Formula  Symmetry  Case  Functional  Remark  Result  measured
TiAuZn  P-6m2  -  r2SCAN meta-GGA  -  CIE L* 80; color coordinate a* -2; b* 5; chroma C* 5  -
Cd3HgSeS3  Amm2  -  r2SCAN meta-GGA  -  bulk modulus B0 58 GPa  -
Bi17W3O34  P1  -  r²SCAN+U  -  elastic modulus c45 1.5 GPa; elastic modulus c46 -1.6 GPa; elastic modulus c56 2.3 GPa  -
HgPd2Ag  Fm-3m  -  OFR2  -  DOS near EF (about ±0.2 eV) 0.268 states/eV per atom; avg. Fermi velocity vF 7.919 10⁵ m/s  -
Al4As3Sb  R3m  -  MS-B86bl  -  volume 25 Å³/atom  -
Ba3Sr3AgZn2  P-62m  -  r2SCAN meta-GGA  -  NN Sr–Zn separation 3.28 Å; NN Ba–Ag separation 3.52 Å  -
BiMgO3  R3  -  r2SCAN meta-GGA  -  bulk modulus B0 123 GPa  -
Na3Ni2PtO6  C2/m  -  r²SCAN+U  -  size of the spin moment per nickel atom with spin-orbit interaction included 1.59 μ_B; size of the spin moment per platinum atom with spin-orbit interaction included 0.18 μ_B; total spin moment (SOC included) 3.06 μB per formula unit  -
amorphous AlN  -  Au on Al's site, mean over sites  HSE06 hybrid DFT  this method failed its lab check in oxides; a learned potential made the glass  (0/2-) transition level above the valence band 1.51 eV; (0/2-) transition level below the conduction band 2.00 eV  -
CsSmSiS4  P212121  Sm on Cs's site  r²SCAN+rVV10 with HSE06 band edges  further charges may be stable  zero-phonon line (ZPL) for hole capture at q = +1 2.42 eV; Franck–Condon relaxation energy on hole trapping by the +1 charge state 0.72 eV; mean phonon energy Eph for capture of a hole by the +1 charge state 27 meV; ΔEb (classical, nonradiative hole capture, q = +1) 1.01 eV; luminescence band maximum for radiative capture of a hole by the defect with charge +1 1.70 eV; photoluminescence linewidth at 300 K for recombination of a valence-band hole with the defect in charge state +1 0.47 eV  -
a-Se0.85Te0.1Ge0.05  -  -  r²SCAN+rVV10  a learned potential made the glass  electronic contribution to the dielectric constant 8.22; relative permittivity εr (static) 11.9  -
TmMoO4Br  C2/m  -  HSE06 hybrid DFT  4f levels left out  calculated Eg^dir 2.85 eV  -
SrPdSnGe2  I4mm  -  r2SCAN meta-GGA  -  plasma energy 5.44 eV; RMS Fermi velocity 8.76 ×10⁵ m/s; λ × ρ0 15.3 ×10⁻¹⁶ Ω m²; minimum plasma frequency 4.37 eV; ħω_p (max) 5.90 eV; resistivity scaling figure of merit ρλ for the best axis 13.6 ×10⁻¹⁶ Ω m²  -
In2SeS  P4/mmm  periodic 3/3 multilayer  SG4  -  volume 23 Å³/atom  -
In2MoO3  P1  -  r2SCAN meta-GGA  -  volumetric mass density 6.75 g cm⁻³; decomposition energy (negative if stable) 49 meV atom⁻¹; E_coh 4.68 eV/atom; DOS(EF) 0.20 per eV per atom  -
Cs3Pr2PmS6  C2/m  -  r²SCAN+rVV10  -  density of states effective mass for electrons 1.2 m_e; 300 K effective density of conduction-band states NC 3.4e+19 cm^-3; spacing of the two lowest CBs 0.48 eV; hole effective mass mh* 1.1 m_e; m*_DOS,h 2.0 m_e; NV (300 K) 7.1e+19 cm^-3  -
Sr2CuFeO3S  P4/nmm  -  PBEsol+SOC  -  DOS near EF (about ±0.4 eV) 0.372 states/eV per atom; largest atomic spin magnetic moment 3.495 μ_B; maximum magnitude of the site-projected orbital moment 0.066 μ_B  ordered moment = 3.42 μB (for Fe, 1.5 K, neutron powder diffraction)
Zr4NbRu5  P4/mmm  -  r2SCAN meta-GGA  -  ε2 at 0.5 eV excluding the intraband (Drude) term 64; ε2 at 0.75 eV excluding the intraband (Drude) term 44; ε2 at 1 eV excluding the intraband (Drude) term 30; ε2 at 1.25 eV excluding the intraband (Drude) term 26; ε2 at 1.5 eV excluding the intraband (Drude) term 25; ε2 at 2 eV excluding the intraband (Drude) term 24  -
Na3AlTe3  P21/c  -  r²SCAN+rVV10  -  bulk modulus B0 19 GPa  -
Ba2Ag  I4/mmm  -  PET-OMAD-S (machine-learned potential)  -  formation energy per atom -0.1 eV/atom  -
LaRh2SnP  P4/nmm  -  r2SCAN meta-GGA  -  formation energy per atom -1.0 eV/atom  -
Hf2Ni2AlAs  I-42d  -  PET-OMat-S (machine-learned potential)  -  bulk modulus B0 140 GPa  -
Mo3S2SeTe3  Cm  In substitutional on Mo (next to 1 S, 2 Se and 3 Te), 1 out of 15  DFT-LDA  doubtful: it includes the strain energy of another functional's geometry  energy of substitution 3.9 eV  -
GaS0.25Te0.75  P63/mmc  chemically disordered alloy  r²SCAN+rVV10  -  volume 28 Å³/atom  -
C20H20MnN6O10  P-1  -  r²SCAN+rVV10 shifted to the HSE06 gap  -  calculated onset–gap separation (E_onset − E_gap) 0.01 eV; ideal solar cell efficiency η (thickness L = 0.5 μm, direct absorption) 15.2 %  -
Zr2RhPt3Si4  P-4m2  -  r2SCAN meta-GGA  -  average Bader charge of Zr 1.75 e; average Bader charge of Rh -0.84 e; average Bader charge of Pt -2.10 e; average Bader charge of Si 0.91 e  -
Cs7Zn12InSe16  P1  -  r²SCAN+rVV10  -  formation energy per atom -1.0 eV/atom  -
(21-30) TiTa2 surface  P-3m1  -  r²SCAN+rVV10  -  surface energy per unit area 2.7 J m-2  -
cubic CaF2  -  [001]–[110] shear strain: +3.38%  HSE06+BSE  -  Eb^exc of the direct-exciton ground state 1.317 eV; optical gap (lowest bright exciton) 8.366 eV; RI at 589 nm (incl. excitons) 1.573  unstrained CaF2 (Fm-3m): exciton binding energy = 1 eV (single crystal, from exciton peak to conduction band bottom, spectra accuracy about 0.6 eV, X-ray emission/quantum yield spectra); unstrained CaF2 (fluorspar, Fm-3m): refractive index = 1.434 (at 589 nm)
Na7NbP4  Pmn21  -  r2SCAN meta-GGA  -  formation energy relative to the convex hull 0.0 meV atom⁻¹; E_coh 2.92 eV/atom; volumetric mass density 2.36 g cm⁻³  -
BaCuPo2O7  Ama2  -  r2SCAN meta-GGA  -  VB1–VB2 splitting in the spin channel of the VBM 0.00 eV  -
BaAl4S7  Pmn21  (110) surface, ending in S over Ba, from the bulk band edges  r2SCAN meta-GGA  -  E_vac − E_CBM 2.7 eV  -